Calculated properties

Q: What does r²SCAN give for SrLaPd<sub>4</sub>Ge<sub>4</sub> [#123]?
A: The atomic volume is 19.7 Å³ per atom.

Task: estimate the r²SCAN+U result for Ti(SO<sub>3</sub>)<sub>2</sub> [#14].
Answer: atomic volume 13.2 Å³ per atom

Q: What does rVV10 give for TiZrGeSe<sub>6</sub> [#146]?
A: The atomic volume is 24.4 Å³ per atom.

In experiments on InP (F-43m), the volume is 25.03 Å³/atom (diffraction).
Task: estimate the r²SCAN result for InP [P42/mnm].
Answer: atomic volume 27.1 Å³ per atom

Task: estimate the SevenNet-0 (machine-learned potential) result for PdNi<sub>7</sub>Ge<sub>4</sub> [#164].
Answer: atomic volume 12.4 Å³ per atom

Task: estimate the r²SCAN result for CsK2Cr3Te6 [C2/m] (spins alternating (100) planes).
Answer: atomic volume 30.9 Å³ per atom

Task: estimate the HSE06 result for Ti<sub>3</sub>SbO<sub>2</sub> [#164].
Answer: atomic volume 12.6 Å³ per atom

Task: estimate the r²SCAN+U result for BaSr<sub>2</sub>MnO<sub>5</sub> [#140].
Answer: atomic volume 15.4 Å³ per atom